Simulation summary

IrZr2 (I4/mcm) by PBEsol + spin-orbit coupling => superconducting gap 2.8 meV, gap spread 48 %, London penetration depth 100 nm, coherence length 6.7 nm, Sommerfeld coefficient with phonon enhancement 25 mJ/(K² mol of formula units), states of both spins at Fermi level 1.34 per eV per atom; vs experimental value: Sommerfeld coefficient = 17.4 mJ/(mol K²) (by heat capacity, on a polycrystal)
rocksalt yttrium monosulphide (Fm-3m) by r²SCAN => superconducting gap 0.69 meV, gap spread 62 %, London penetration depth 37 nm, coherence length 160 nm, Sommerfeld coefficient with phonon enhancement 3.6 mJ/(K² mol of formula units), states of both spins at Fermi level 0.45 per eV per atom; vs experimental value: Sommerfeld coefficient = 3 mJ/(mol K²) (single crystal, low-temperature specific heat)
iridium (P63/mmc) by r²SCAN => superconducting gap 0.19 meV, gap spread 31 %, London penetration depth 27 nm, coherence length 500 nm, Sommerfeld coefficient with phonon enhancement 3.3 mJ/(K² mol of formula units), states of both spins at Fermi level 0.95 per eV per atom; vs experimental value: Ir (A1, Fm-3m): Sommerfeld coefficient = 3.19 mJ/(mol K²)
Nb (Cccm) by r²SCAN => superconducting gap 1.0 meV, gap spread 33 %, London penetration depth 51 nm, coherence length 50 nm, Sommerfeld coefficient with phonon enhancement 4.3 mJ/(K² mol of formula units), states of both spins at Fermi level 0.97 per eV per atom; vs experimental value: Nb (Im-3m): Sommerfeld coefficient = 7.8 mJ/(mol K²) (normal state, low-temperature specific heat)
rock-salt TaC (Fm-3m) by r²SCAN => superconducting gap 1.9 meV, gap spread 26 %, London penetration depth 33 nm, coherence length 58 nm, Sommerfeld coefficient with phonon enhancement 2.8 mJ/(K² mol of formula units), states of both spins at Fermi level 0.30 per eV per atom; vs experimental value: Sommerfeld coefficient = 3.2 mJ/(mol K²) (nearly stoichiometric composition)
PtBaSb (P-6m2) by PBEsol + spin-orbit coupling => superconducting gap 0.57 meV, gap spread 40 %, London penetration depth 65 nm, coherence length 99 nm, Sommerfeld coefficient with phonon enhancement 10 mJ/(K² mol of formula units), states of both spins at Fermi level 0.76 per eV per atom; vs experimental value: Sommerfeld coefficient = 6.87 mJ/(mol K²) (by heat capacity, on single crystals)
hexagonal close-packed zirconium by r²SCAN => superconducting gap 0.21 meV, gap spread 36 %, London penetration depth 60 nm, coherence length 290 nm, Sommerfeld coefficient with phonon enhancement 2.6 mJ/(K² mol of formula units), states of both spins at Fermi level 0.72 per eV per atom; vs experimental value: Sommerfeld coefficient = 2.78 mJ/(mol K²)
NaCl-type tin monoarsenide by r²SCAN => superconducting gap 0.25 meV, gap spread 27 %, London penetration depth 28 nm, coherence length 830 nm, Sommerfeld coefficient with phonon enhancement 2.3 mJ/(K² mol of formula units), states of both spins at Fermi level 0.31 per eV per atom; vs experimental value: Sommerfeld coefficient = 2.66 mJ/(mol K²) (from 0.4 to 6 K, by thermal relaxation calorimetry, on a crystal)
Pt5La (P6/mmm) by PBEsol + spin-orbit coupling => superconducting gap 0.047 meV, London penetration depth 58 nm, coherence length 1300 nm, Sommerfeld coefficient with phonon enhancement 14 mJ/(K² mol of formula units), states of both spins at Fermi level 0.70 per eV per atom, plasma energy 4.1 eV; vs experimental value: Sommerfeld coefficient = 13.98 mJ/(mol K²) (CaCu5 type, polycrystal, low-temperature calorimetry)
CaBi2 (Cmcm) by PBEsol + spin-orbit coupling => superconducting gap 0.12 meV, London penetration depth 74 nm, coherence length 650 nm, Sommerfeld coefficient with phonon enhancement 4.4 mJ/(K² mol of formula units), states of both spins at Fermi level 0.40 per eV per atom, plasma energy 3.3 eV; vs experimental value: Sommerfeld coefficient = 4.11 mJ/(mol K²) (after taking off 0.5 for impurity phases, from 0.9 to 1.8 K, from the heat capacity, on a single crystal)
Mo2BC (Cmcm) by r²SCAN => superconducting gap 1.5 meV, gap spread 160 %, London penetration depth 57 nm, coherence length 36 nm, Sommerfeld coefficient with phonon enhancement 6.7 mJ/(K² mol of formula units), states of both spins at Fermi level 0.36 per eV per atom; vs experimental value: Sommerfeld coefficient = 8.48 mJ/(mol K²) (complex orthorhombic, nominal composition)
molybdenum hemicarbide (R-3m) by r²SCAN => superconducting gap 0.31 meV, gap spread 49 %, London penetration depth 40 nm, coherence length 270 nm, Sommerfeld coefficient with phonon enhancement 5.1 mJ/(K² mol of formula units), states of both spins at Fermi level 0.48 per eV per atom; vs experimental value: Mo2C (α-Mo2C, orthorhombic, carbon ordered, Pbcn): Sommerfeld coefficient = 6.81 mJ/(mol K²)